Simulation summary

With r²SCAN, we obtain for Na2Cu2TeO6 [C2/m] (at 600 K) a cubic forces at classical thermal displacements percent of harmonic of 21, a four phonon percent of heat carrying phonons scattering of 16 and a tunnelling percent of conductivity of 14.
Calculations on NdB4 (neodymium tetraboride) [P4/mbm] with rVV10 yield an energy of formation of -0.53 eV/atom. As measured, it has a formation enthalpy of -0.552 eV per atom (at 298 K).
With r²SCAN, we obtain for Li3Co2H9 [P63/mmc] a mean electron mass of 1.50 m_e.
Calculations on Bi2OSe2 [Cmc21] with r2SCAN+rVV10 yield an elastic constant (C44) of 21.9 GPa, an elastic constant (C55) of 25.4 GPa and an elastic constant (C66) of 31.4 GPa.
With r2SCAN with HSE06 band edges, we obtain for a Li dopant on a Sr site in SrLaMgTaO6 [Pc] an emission width at 300 K (electron capture at charge 0) of 0.68 eV.
With HSE, we obtain for Th2CdP2O2 [P-4m2] a calculated band gap of 0.93 eV.
Calculations on the 6H-SiC(0001)–ScRe2 interface with r2SCAN with HSE06 band edges (remark: this method failed its lab check) yield an electron barrier of 0.63 eV and a hole barrier of 2.28 eV.
With r2SCAN with spin–orbit coupling, we obtain for YPS [Pnma] (remark: The undoped crystal's own electrons and holes change the coefficient by 10 μV/K or more up to 10¹⁹ per cm³ at 600 K and up to 10²⁰ at 900 K, and the second set's often at heavier doping and lower temperature too. Those values, of which some even have their sign reversed, hang on the gap, and on giving electrons and holes the same relaxation time. r2SCAN usually makes a gap too narrow. HSE06 gives these bands a gap of 0.89 eV) a undoped Seebeck coefficient with scattering by density of states (300 K) of -842 μV/K, a undoped Seebeck coefficient with scattering by density of states (600 K) of -488 μV/K and a undoped Seebeck coefficient with scattering by density of states (900 K) of -347 μV/K.
Calculations on a complex of an interstitial H atom and a Be dopant on a Ga site in zinc-blende gallium(III) antimonide [F-43m] with HSE (remark: the host may rearrange around H_i(-1)) yield a binding energy (positive if they attract) (Fermi level at the conduction band's bottom) of -0.03 eV.
With r²SCAN, we obtain for BaNi2As4 [Fddd] an interband ε2 (0.5 eV) of 51, an interband ε2 (0.75 eV) of 34, an interband ε2 (1 eV) of 24, an interband ε2 (1.25 eV) of 18, an interband ε2 (1.5 eV) of 20 and an interband ε2 (2 eV) of 15.
With r2SCAN+U, we obtain for Fr2PuO3 [Cmc21] an energy above hull of 0.0 meV/atom and a density of 8.16 g/cm³.
Calculations on the (0001) face of Sc6WO12 [R-3] (top layer 3 O, then 3 O and 3 Sc, from the bulk band edges) with r²SCAN yield a surface ionization energy of 7.04 eV.
With r²SCAN, we obtain for SrZnIn [Pnma] an interband ε2 (3 eV) of 12 and an interband ε2 (5 eV) of 4.0.
With PET-OMat-S (machine-learned potential), we obtain for Fe3Co4Ge [P4/mmm] a bulk modulus of 162 GPa.
With r²SCAN, we obtain for Hf8C4N3 [C2/m] a width of the hyperbolic range of photon energy of 0.00 eV, a chroma C* of 11, a lightness L* of 74, a redness a* of -2, a yellowness b* of 10 and a least plasma energy over polarisations of 3.60 eV.
Calculations on C18H20O2 [P-1] with r2SCAN+rVV10 shifted to the HSE06 gap yield a refractive index at long wavelengths of 1.75, an electronic permittivity of 3.06, a refractive index at 589 nm of 1.79, a birefringence at long wavelengths of 0.130, a birefringence at 589 nm of 0.148 and a Abbe number of 26.